Computed values

crystal, case, measured, theory, remark, highest zone-center phonon [cm⁻¹]
AlAs, (110) in-plane biaxial strain of -0.75%, "unstrained AlAs (zinc blende, F-43m): highest zone-centre phonon 363 cm⁻¹ (Raman)", CHGNet 0.3.0 (machine-learned potential), without LO-TO splitting, 183